Compound  Symmetry  Case  Method  Remark  Result  measured
rhombohedral F2NiTe  R-3m, No. 166  -  r2SCAN+U+rVV10  -  fluorine 2p occupation number per atom 5.7; centre of gravity of the occupied F 2p states with respect to the Fermi energy -6.59 eV  -
monoclinic AgEuO8W2  C2/m, No. 12  -  r²SCAN  -  magnetization 0.45 T  -
CrCoB3  Cmcm  -  r²SCAN  -  shortest B–B distance 1.72 angstrom; nearest-neighbour bond length d(Co–B) 2.03 angstrom; nearest-neighbour bond length d(Cr–B) 2.27 angstrom  -
hexagonal FeGe2Sc6  P-62m, No. 189  -  r²SCAN  -  bulk elastic modulus 80 GPa  -
monoclinic Fe2Ga4Zr3  C2/m, No. 12  -  r²SCAN  -  elastic modulus c46 2.8 GPa  -
ordered Hf0.5Zr0.5O2  P2_1, No. 4  -  r²SCAN  -  VBM shift per unit temperature at 300 K excluding lattice expansion 0.37 meV/K; zero-point shift ΔE_VBM without lattice expansion 259 meV; VBM renormalization at 300 K without thermal expansion 316 meV  -
A15 AuV3  -  -  r²SCAN  -  logarithmic volume derivative of the magnetic moment 3.14  -
monoclinic B2MnO6Sn2  C2/m, No. 12  -  r2SCAN+U+rVV10 shifted to the HSE06 gap  -  principal refractive index at 589 nm (37° from a) 2.10; n (λ = 589 nm, E at 44° to c) 2.17; n (E ∥ b, λ = 589 nm) 2.42  -
tetragonal ordered Ba0.25Sr0.75Mg  P4/mmm, No. 123  -  r²SCAN  -  reflectance dip wavelength 670 nm; dip reflectance 51 %  -
monoclinic O5SiW  C2/c, No. 15  -  r²SCAN  has imaginary modes  most negative phonon frequency -205 cm⁻¹; maximum phonon wavenumber 1153 cm⁻¹; zone-center wavenumber ν_LO of the highest longitudinal mode 1150 cm⁻¹  -
LiSb3O4Cl2  Amm2  (110) surface, 7.5 Å film  GGA-PBEsol  -  surface formation energy 0.42 J m-2  -
orthorhombic GaIrMgPd  Pmmm, No. 47  -  r²SCAN  -  bare Drude plasma energy 5.71 eV; minimum unscreened plasma energy over polarizations 4.73 eV; energy of the lowest-lying plasmon 19.10 eV; LSPR quality factor −ε′/ε″ (λ = 633 nm) 0.24; solar-weighted absorptance of an optically thick sample 40 %; luminous transmittance T_lum for a 10 nm thin film 32 %  -
monoclinic stannic selenide  P2_1/c, No. 14  -  r2SCAN+rVV10  -  volume 33.3 Å^3/atom  SnSe2 (P-3m1): volume = 25.64 Å³/atom (diffraction)
monoclinic Cu2RbSc3Te6  C2/m, No. 12  -  r2SCAN+rVV10 shifted to the HSE06 gap  -  calculated optical absorption onset relative to E_g 0.50 eV; optical absorption edge at 10 μm⁻¹ (direct transitions only) 1.76 eV; direct-transition absorption coefficient α(589 nm) 25 per μm; ideal solar cell efficiency for a 0.5 μm thick absorber with direct absorption only 13.8 %  -
tetragonal B2Nb3  P4/mbm, No. 127  -  r2SCAN+rVV10  -  theoretical density 7.90 g/cm^3; energy relative to the most stable decomposition products -34 meV per atom; cohesive energy 7.31 eV/atom; N(E_F) 0.27 per eV per atom  density = 7.99 g/cm³ (D5a, tetragonal, calculated from lattice constants, X-ray)
Sb(0001) on top of La2Zr2O7(110)  -  -  r2SCAN+rVV10 with HSE06 band edges  this method failed a lab check: a barrier's change between two metals on one substrate  E_c − E_F at the interface 3.10 eV; E_F − E_v at the interface 2.44 eV  -